{"formula": "HfWAlC", "sg": "P-6m2", "xc": "SCAN", "density of states within about 0.2 eV of the Fermi energy [states/eV per atom]": 0.533}
{"formula": "Ag2CuAl", "sg": "P3m1", "xc": "DFT (PBEsol)", "density of states within about 0.2 eV of the Fermi energy [states/eV per atom]": 0.282, "Fermi velocity averaged over the Fermi surface [10⁵ m/s]": 8.578, "G_VRH [GPa]": 37.80, "modulus of elasticity (Hill average) [GPa]": 102.7, "c11 [GPa]": 166.4, "c12 [GPa]": 101.8}
{"formula": "TiWRuAl", "sg": "F-43m", "xc": "DFT (PBEsol)", "density of states within about 0.2 eV of the Fermi energy [states/eV per atom]": 1.090, "Fermi velocity averaged over the Fermi surface [10⁵ m/s]": 3.430, "G_VRH [GPa]": 64.19, "modulus of elasticity (Hill average) [GPa]": 174.8, "c11 [GPa]": 260.1, "c12 [GPa]": 186.1}
{"formula": "fluorite-type AuIn2", "xc": "DFT (PBEsol)", "density of states within about 0.2 eV of the Fermi energy [states/eV per atom]": 0.342, "Fermi velocity averaged over the Fermi surface [10⁵ m/s]": 11.59, "polarization-averaged intraband plasma energy [eV]": 7.394, "direction-averaged resistivity scaling figure of merit (ρ0λ) [10⁻¹⁶ Ω m²]": 11.11}
{"formula": "rock-salt TiC", "sg": "Fm-3m", "xc": "DFT (PBE)", "density of states within about 0.2 eV of the Fermi energy [states/eV per atom]": 0.150, "Fermi velocity averaged over the Fermi surface [10⁵ m/s]": 5.677, "polarization-averaged intraband plasma energy [eV]": 3.587, "direction-averaged resistivity scaling figure of merit (ρ0λ) [10⁻¹⁶ Ω m²]": 23.42}
{"formula": "MoW2", "sg": "Immm", "xc": "DFT (r2SCAN)", "density of states within about 0.2 eV of the Fermi energy [states/eV per atom]": 0.678, "Fermi velocity averaged over the Fermi surface [10⁵ m/s]": 7.032}
{"formula": "L12 Pt3Sn", "sg": "Pm-3m", "xc": "optB88-vdW", "density of states within about 0.2 eV of the Fermi energy [states/eV per atom]": 0.327, "Fermi velocity averaged over the Fermi surface [10⁵ m/s]": 2.899}
{"formula": "B2 NiAl", "sg": "Pm-3m", "xc": "r2SCAN+rVV10", "density of states within about 0.2 eV of the Fermi energy [states/eV per atom]": 0.399, "Fermi velocity averaged over the Fermi surface [10⁵ m/s]": 7.224}
{"formula": "AlB2-type MgB2", "xc": "RPBE", "density of states within about 0.2 eV of the Fermi energy [states/eV per atom]": 0.238, "Fermi velocity averaged over the Fermi surface [10⁵ m/s]": 8.237}
{"formula": "LaAuGe", "sg": "P6_3mc", "case": "-0.75% biaxial strain in the (0001) plane", "xc": "DFT (PBE)", "remark": "doubtful", "density of states within about 0.2 eV of the Fermi energy [states/eV per atom]": 0.177}
{"formula": "WSiC2", "sg": "P-4m2", "xc": "DFT (r2SCAN)", "density of states within about 0.2 eV of the Fermi energy [states/eV per atom]": 0.445}
{"formula": "Pt2Al3", "sg": "P-3m1", "case": "+1% uniaxial strain along [0001], other dimensions held", "xc": "DFT-LDA", "density of states within about 0.2 eV of the Fermi energy [states/eV per atom]": 0.172}
{"formula": "MoP", "sg": "I41md", "case": "on the lattice of TaP", "xc": "WC", "density of states within about 0.2 eV of the Fermi energy [states/eV per atom]": 0.656, "Fermi velocity averaged over the Fermi surface [10⁵ m/s]": 3.772}
{"formula": "FePtNi2", "sg": "Pmmm", "xc": "DFT-LDA", "density of states within about 0.2 eV of the Fermi energy [states/eV per atom]": 1.134, "Fermi velocity averaged over the Fermi surface [10⁵ m/s]": 2.544, "spin polarisation near the Fermi level [%]": -48.27, "maximum local spin moment [Bohr magnetons]": 2.685}
{"formula": "Cu", "sg": "Fm-3m", "case": "at 1.5 GPa", "xc": "DFT (PBE)", "density of states within about 0.2 eV of the Fermi energy [states/eV per atom]": 0.306, "Fermi velocity averaged over the Fermi surface [10⁵ m/s]": 10.77}
{"formula": "LaB6", "sg": "Pm-3m", "case": "at 2.5 GPa", "xc": "DFT (r2SCAN)", "density of states within about 0.2 eV of the Fermi energy [states/eV per atom]": 0.122}
{"formula": "TiTaNbC3", "sg": "I4mm", "xc": "MS2", "density of states within about 0.2 eV of the Fermi energy [states/eV per atom]": 0.310}
{"formula": "SnTe2", "case": "freestanding sheet, two layers, parallel, Te over a deeper Te", "xc": "RPBE+D3", "remark": "doubtful", "density of states within about 0.2 eV of the Fermi energy [states/eV per atom]": 0.452}
{"formula": "HfRuPtSi2", "sg": "I-4m2", "xc": "DFT (PBE)", "density of states within about 0.2 eV of the Fermi energy [states/eV per atom]": 0.360}
{"formula": "Hf2VCN2", "sg": "P3m1", "xc": "DFT (r2SCAN)", "density of states within about 0.2 eV of the Fermi energy [states/eV per atom]": 0.371, "G_VRH [GPa]": 173.9, "modulus of elasticity (Hill average) [GPa]": 424.6, "c11 [GPa]": 476.0, "c12 [GPa]": 123.9, "c13 [GPa]": 156.8}
{"formula": "Nb2SnC MAX phase", "sg": "P6_3/mmc", "xc": "DFT (PBEsol)", "density of states within about 0.2 eV of the Fermi energy [states/eV per atom]": 0.425}
{"formula": "TiH2", "sg": "P4_2/mnm", "xc": "rSCAN", "density of states within about 0.2 eV of the Fermi energy [states/eV per atom]": 0.301}
{"formula": "CoTe2", "case": "freestanding sheet, two layers, parallel, Te over Co", "xc": "MS2", "density of states within about 0.2 eV of the Fermi energy [states/eV per atom]": 0.430}
{"formula": "γ-TiH", "sg": "P4_2/mmc", "case": "+1.5% biaxial strain in the (001) plane", "xc": "DFT (PBEsol)", "density of states within about 0.2 eV of the Fermi energy [states/eV per atom]": 0.577, "Fermi velocity averaged over the Fermi surface [10⁵ m/s]": 2.526, "ΔE vs. the undeformed cell [meV per atom]": 2.650, "mean in-plane stress σ∥ (positive = tensile) [GPa]": 2.696}
{"formula": "B2 LuAu", "xc": "DFT (PBEsol)", "density of states within about 0.2 eV of the Fermi energy [states/eV per atom]": 0.481, "Fermi velocity averaged over the Fermi surface [10⁵ m/s]": 7.166, "G_VRH [GPa]": 40.37, "modulus of elasticity (Hill average) [GPa]": 107.8, "c11 [GPa]": 149.9, "c12 [GPa]": 88.14}
{"formula": "Co2P", "sg": "Fm-3m", "xc": "DFT (PBEsol)", "density of states within about 0.2 eV of the Fermi energy [states/eV per atom]": 0.539, "Fermi velocity averaged over the Fermi surface [10⁵ m/s]": 4.786, "G_VRH [GPa]": 121.7, "modulus of elasticity (Hill average) [GPa]": 314.3, "c11 [GPa]": 468.1, "c12 [GPa]": 142.5}
{"formula": "hexagonal close-packed Li", "experiment": "Li (Im-3m): plasma energy = 6.4 eV (by fitting optical data)", "xc": "DFT (PBE)", "density of states within about 0.2 eV of the Fermi energy [states/eV per atom]": 0.488, "Fermi velocity averaged over the Fermi surface [10⁵ m/s]": 7.645, "polarization-averaged intraband plasma energy [eV]": 6.559, "intraband plasma energy for polarisation parallel to the basal plane [eV]": 6.470, "c-axis unscreened plasma energy [eV]": 6.735, "direction-averaged resistivity scaling figure of merit (ρ0λ) [10⁻¹⁶ Ω m²]": 9.566}
{"formula": "B2 CoAl", "case": "-1.6% biaxial strain in the (001) plane", "xc": "DFT (PBEsol)", "density of states within about 0.2 eV of the Fermi energy [states/eV per atom]": 0.421, "Fermi velocity averaged over the Fermi surface [10⁵ m/s]": 3.276, "polarization-averaged intraband plasma energy [eV]": 4.110, "intraband plasma energy for polarisation parallel to the basal plane [eV]": 3.933, "c-axis unscreened plasma energy [eV]": 4.443, "direction-averaged resistivity scaling figure of merit (ρ0λ) [10⁻¹⁶ Ω m²]": 15.10}
{"formula": "LaNi2P2", "sg": "I4/mmm", "xc": "DFT-LDA", "density of states within about 0.2 eV of the Fermi energy [states/eV per atom]": 0.354}
{"formula": "MnCo", "sg": "Pm-3m", "case": "(110) surface, 4.0 Å film", "xc": "DFT (r2SCAN)", "density of states within about 0.2 eV of the Fermi energy [states/eV per atom]": 0.985, "spin polarisation near the Fermi level [%]": -49.48, "maximum local spin moment [Bohr magnetons]": 3.585}
{"formula": "breithauptite (NiSb)", "sg": "P63/mmc", "case": "-1.5% uniaxial strain along [0001]", "xc": "DFT (PBEsol)", "density of states within about 0.2 eV of the Fermi energy [states/eV per atom]": 0.530, "Fermi velocity averaged over the Fermi surface [10⁵ m/s]": 5.963, "polarization-averaged intraband plasma energy [eV]": 6.414, "intraband plasma energy for polarisation parallel to the basal plane [eV]": 6.640, "c-axis unscreened plasma energy [eV]": 5.935, "direction-averaged resistivity scaling figure of merit (ρ0λ) [10⁻¹⁶ Ω m²]": 9.206}
{"formula": "CaRu2P2", "sg": "I4/mmm", "case": "on the lattice of CaNi2P2", "xc": "DFT (r2SCAN)", "density of states within about 0.2 eV of the Fermi energy [states/eV per atom]": 0.284, "polarization-averaged intraband plasma energy [eV]": 4.776, "intraband plasma energy for polarisation parallel to the basal plane [eV]": 4.413, "c-axis unscreened plasma energy [eV]": 5.428, "direction-averaged resistivity scaling figure of merit (ρ0λ) [10⁻¹⁶ Ω m²]": 14.77, "basal-plane resistivity scaling figure of merit (ρ0λ) [10⁻¹⁶ Ω m²]": 17.25}